Simulation summary

NOF3 [Pa-3, cubic] by r²SCAN+rVV10 => formation enthalpy -0.6 eV atom⁻¹
NiTiGe [R3m, rhombohedral] by r2SCAN meta-GGA => formation enthalpy -0.7 eV atom⁻¹
heideite (Ti2FeS4) by r2SCAN meta-GGA => formation enthalpy -1.3 eV atom⁻¹
TaAuZn2 [P4mm] by r2SCAN meta-GGA => formation enthalpy -0.1 eV atom⁻¹
α-Mg3Bi2 [P-3m1] by r²SCAN+rVV10 => formation enthalpy -0.3 eV atom⁻¹ [experimental value: formation enthalpy -36.5 kcal/mol, or -0.317 eV/atom]
CsHS6 [P-1, triclinic] by r²SCAN+rVV10 => formation enthalpy -0.4 eV atom⁻¹
GaCeBa2S5 [Cmc2_1, orthorhombic] by r²SCAN+rVV10 => formation enthalpy -2.0 eV atom⁻¹
ZnYRbCl6 [P-31c, trigonal] by r²SCAN+rVV10 => formation enthalpy -2.2 eV atom⁻¹
NpScPmO6 [P-31c, trigonal] by r2SCAN meta-GGA => formation enthalpy -3.5 eV atom⁻¹
InMnAsSe [R3m, rhombohedral] by DFT (PBEsol) (remark: not the ground state) => formation enthalpy -0.2 eV atom⁻¹
VAu [P4/nmm] by N12 (remark: doubtful) => formation enthalpy 0.0 eV atom⁻¹
AgCuYLa [F-43m, cubic] by r2SCAN meta-GGA => formation enthalpy -0.2 eV atom⁻¹
PtGe [P6_3/mmc, hexagonal] by r2SCAN meta-GGA => formation enthalpy -0.4 eV atom⁻¹ [experimental value: PtGe (Pnma): formation enthalpy -91 kJ/mol (by direct synthesis calorimetry)]
PbSn3Se2Te2 [Fmm2, orthorhombic] by PET-OMat-S (machine-learned potential) => formation enthalpy -0.4 eV atom⁻¹
ScHfAu6 [Pmm2] by r2SCAN meta-GGA => formation enthalpy -0.6 eV atom⁻¹
anti-PbCl2-type Rb2Te by r²SCAN+rVV10 => formation enthalpy -1.2 eV atom⁻¹
Y4N2S2Se [C2/m, monoclinic] by r2SCAN meta-GGA => formation enthalpy -2.2 eV atom⁻¹
Zn5Cd3S4Se4 [P3m1, trigonal] by r2SCAN meta-GGA => formation enthalpy -0.8 eV atom⁻¹
ZnZr5As3 [P6_3/mcm, hexagonal] by r2SCAN meta-GGA => formation enthalpy -1.0 eV atom⁻¹
MnFe5 [Amm2] by r2SCAN meta-GGA => formation enthalpy 0.1 eV atom⁻¹
Ga4Rh2ScY [Amm2, orthorhombic] by r2SCAN meta-GGA => formation enthalpy -0.8 eV atom⁻¹
C15H13MnN2O4 [P-1, triclinic] by r²SCAN+rVV10 => formation enthalpy -0.2 eV atom⁻¹
AgAl3O5 [P-1] by r2SCAN meta-GGA => formation enthalpy -2.8 eV atom⁻¹
PtTiO4 [I4_1md, tetragonal] by mBEEF (remark: doubtful: it includes the strain energy of another functional's geometry) => formation enthalpy -2.0 eV atom⁻¹